Computed values

compound & space group & system & theory & remark & result & measured \\
\hline
Ga7AlAs7P & R3m, #160 & - & DFT (LDA) & doubtful: it includes the strain energy of another functional's geometry & formation energy from the elements -0.36 eV/atom & - \\
K3PdH5 & P4/mbm, #127 & - & DFT-r2SCAN & - & in-plane (ab) hole effective mass 1.9 m_0; c-axis hole mass mh,c 2.2 m_0 & - \\
HfSnAs2 & P-6m2, #187 & - & DFT-r2SCAN & - & intensity reflection coefficient at 450 nm 54 %; intensity reflection coefficient at 550 nm 50 %; intensity reflection coefficient at 633 nm 52 %; intensity reflection coefficient at 650 nm 53 % & - \\
GaAlSe3 & Cmc21 & - & r²SCAN+D3(BJ) & - & longest Al–neighbour distance in the first coordination sphere 2.635 Å & - \\
AlTiN2 & P4/mmm, #123 & - & DFT-r2SCAN & - & EFG tensor eigenvalue Vzz for Al 0.50 ×10²¹ V/m²; asymmetry parameter of the electric field gradient at Al 0.00; abs(CQ) for Al 1.78 MHz; highest ν_NQR(Al) 0.533 MHz; EFG tensor eigenvalue Vzz for Ti 2.14 ×10²¹ V/m²; asymmetry parameter of the electric field gradient at Ti 0.00 & - \\
SrMg2Zn9 & R-3m, #166 & - & DFT-r2SCAN & - & atomic volume 17.0 Å3/atom & - \\
KAg2CeCl8 & P-1, #2 & - & DFT-HSE06 & - & largest absolute integrated magnetization in any Ag atomic sphere 0.15 Bohr magnetons; largest absolute integrated magnetization in any Cl atomic sphere 0.10 Bohr magnetons & - \\
maricite-type AgMgVO4 & - & vanadium-site vacancy & DD-RSH-CAM & further charges may be stable & (4-/5-) charge transition level above the VBM 3.82 eV; (4-/5-) charge transition level below the CBM 1.42 eV & - \\
La2Pt4GaSb3 & P-4m2, #115 & - & DFT-r2SCAN & - & calculated E_gap with SO coupling 0.00 eV & - \\
2H-SnS2 & - & -0.8% biaxial strain in the (10-10) plane & CHGNet 0.3.0+D3(BJ) (machine-learned potential) & without LO-TO splitting & ω_max(Γ) 274 1/cm & unstrained SnS2 (P-3m1): highest zone-centre phonon 339 cm⁻¹ (single crystal, room-temperature far-infrared reflectivity) \\
MgCdGa7 & Imm2, #44 & - & DFT-HSE06 & - & density of states within about 0.4 eV of the Fermi energy 0.330 states/eV per atom; E_mix (ref. MgCd8 and MgGa8, both I4/mmm) 11.34 meV/atom & - \\
Ru2VIn & P4/mmm, #123 & - & DFT-r2SCAN & - & modulus of elasticity in shear 91.5 GPa; tensile modulus 241 GPa; Poisson's ratio ν 0.32; calculated density 10.3 g/cm³; bulk modulus B 215 GPa; universal anisotropy index A^U 0.26 & - \\
SrGaAlTeSe3 & Aem2 & - & PET-OMAD-S (machine-learned potential) & - & lowest zone-center optical phonon frequency (negative if imaginary) 43.16 1/cm & - \\
BeGeSb2 & I-42d, #122 & conduction-band electrons & r²SCAN + SOC & The undoped crystal's own electrons and holes change the coefficient by 10 μV/K or more up to 10¹⁹ per cm³ at 300 K, up to 10¹⁹ at 600 K and up to 10²⁰ at 900 K, and the second set's often at heavier doping and lower temperature too. Those values, of which some even have their sign reversed, hang on the gap, and on giving electrons and holes the same relaxation time. r2SCAN usually makes a gap too narrow. HSE06 gives these bands a gap of 0.36 eV & 600 K Seebeck coefficient when doped to 1e+18 carriers per cubic centimeter 19 μV/K; 600 K Seebeck coefficient when doped to 1e+19 carriers per cubic centimeter -39 μV/K; 600 K Seebeck coefficient when doped to 1e+20 carriers per cubic centimeter -128 μV/K; 600 K Seebeck coefficient when doped to 1e+21 carriers per cubic centimeter -71 μV/K & - \\
sternbergite (AgFe2S3) & Cmce, #64 & - & DFT-r2SCAN & - & electron effective mass along [100] 0.82 m_0; electron effective mass along c 1.6 m_0; me* along b 2.1 m_0 & - \\
stannite Ag2ZnSnS4 & - & - & DFT-HSE06 & - & calculated band-gap energy 1.40 eV & - \\
Y2O2Se & P-3m1, #164 & - & DFT-HSE06 & - & HSE06 lattice thermal conductivity in the a direction at 300 K from the phonon BTE 14.75 W/mK; b-axis lattice thermal conductivity at 300 K (HSE06, phonon BTE) 14.75 W/mK; lattice thermal conductivity along the c axis at 300 K (BTE, HSE06) 12.86 W/mK; κ-weighted median phonon MFP (HSE06, BTE, 300 K) 36.8 nm; isotopically pure mean κL at 300 K (HSE06, BTE) 14.71 W/mK; Γ_4ph/Γ_total of heat-carrying phonons (HSE06, 300 K) 5.12 % & - \\
omeiite (OsAs2) & Pnnm, #58 & - & r²SCAN shifted to the HSE06 gap & - & calculated onset energy in excess of the band gap Eg 0.32 eV; direct-transition absorption onset at α = 10 × 10⁴ cm⁻¹ 1.90 eV; 589 nm absorption coefficient due to k-conserving transitions 14 per μm; ideal solar conversion efficiency of a 0.5 micron thick PV cell without phonon-assisted absorption 22.6 % & - \\
Sr3Sc2TeO9 & P-3m1 & electrons & HSE06 + SOC & - & largest ratio of power factor to scattering time at 300 K 12 ×10¹⁰ W/(m K² s); largest ratio of power factor to scattering time at 600 K 17 ×10¹⁰ W/(m K² s); largest ratio of power factor to scattering time at 900 K 18 ×10¹⁰ W/(m K² s) & - \\
2H-MoS2 & P63/mmc & N on S's site next to a vacancy of S & DFT-r2SCAN & N_S–v_S(-2) has its parts in two layers; at or just beyond a band edge in HSE06 & (-/2-) charge transition level above the VBM 1.02 eV & - \\
PtSi/Si (110) metal-semiconductor junction, with C segregation & - & - & r²SCAN with HSE06 band edges & this method failed its lab check & electron Schottky barrier 0.80 eV; hole Schottky barrier 0.32 eV & - \\
Mg6NiCoO8 & P4/mmm, #123 & - & r²SCAN+U shifted to the HSE06 gap & - & n⊥c (λ = 589 nm) 1.84; refractive index at 589 nm for light polarized along c 1.81 & - \\
CuCd2GaTe4 & I-4, #82 & - & PET-MAD-S 1.6 (machine-learned potential) & - & bulk modulus K 44 GPa & - \\
KAg5S3 & P-62c, #190 & - & DFT-r2SCAN & - & average K Bader charge 0.83 e; average Ag Bader charge 0.31 e; average S Bader charge -0.79 e & - \\
YCoPdGe2 & I-4m2 & - & DFT-r2SCAN & - & EFG tensor eigenvalue Vzz for Pd 0.75 ×10²¹ V/m²; asymmetry parameter of the electric field gradient at Pd 0.05; abs(CQ) for Pd 11.9 MHz; highest ν_NQR(Pd) 3.58 MHz; EFG tensor eigenvalue Vzz for Ge 5.84 ×10²¹ V/m²; asymmetry parameter of the electric field gradient at Ge 0.06 & - \\
RbKLi2S2 & P4mm, #99 & - & DFT-PBEsol & - & formation energy from the elements -1.25 eV/atom & - \\
NbNi6Ga & P-6m2, #187 & - & DFT-r2SCAN & - & product of resistivity and electron mean free path along the least favourable axis 42.0 ×10⁻¹⁶ Ω m² & - \\
C7H5F2NO & P21, #4 & - & r²SCAN+rVV10 shifted to the HSE06 gap & - & principal refractive index at 589 nm (axis inclined 32° to c) 1.55; refractive index at 589 nm for light polarized at 40° to a 1.85; refractive index for 589 nm light polarised parallel to the b-axis 1.89 & - \\
rock-salt HfC & Fm-3m, #225 & conduction-band electrons & HSE06 + SOC & - & 300 K Seebeck coefficient when doped to 1e+18 carriers per cubic centimeter -10 μV/K; 300 K Seebeck coefficient when doped to 1e+19 carriers per cubic centimeter -10 μV/K; 300 K Seebeck coefficient when doped to 1e+20 carriers per cubic centimeter -10 μV/K; 300 K Seebeck coefficient when doped to 1e+21 carriers per cubic centimeter -8 μV/K & - \\
Zr5Ru4Cu & P4/mmm, #123 & - & DFT-r2SCAN & - & plasma frequency 3.92 eV; RMS Fermi velocity 5.06 ×10⁵ m/s; electrical resistivity times electron MFP 17.8 ×10⁻¹⁶ Ω m²; lowest free-carrier plasma energy 2.90 eV; maximum plasma frequency 4.34 eV; resistivity–mean free path product along the best axis 14.6 ×10⁻¹⁶ Ω m² & - \\
Ca2WO5 & C2/c, #15 & - & DFT-r2SCAN & - & hole conductivity effective mass (directional harmonic mean) 2.094 m_0; arithmetic mean of the Voigt and Reuss shear moduli 62.79 GPa; VRH Young's modulus 158.3 GPa; frequency of the highest optical mode at Γ in the computed cell 904.8 1/cm; polycrystalline Poisson's ratio ν (Hill average) 0.261; isotropic aggregate VP 5.971 km s⁻¹ & - \\
SrBi2PtO6 & R3 & - & DFT-r2SCAN & - & electron effective mass for density of states calculations 2.0 m_0; effective conduction band density of states (300 K) 7.1e+19 per cm³; ΔE to next CB 0.75 eV; effective mass of a hole (m*h) 3.2 m_0; mdh* 5.9 m_0; effective density of states in the valence band at 300 K 3.6e+20 per cm³ & - \\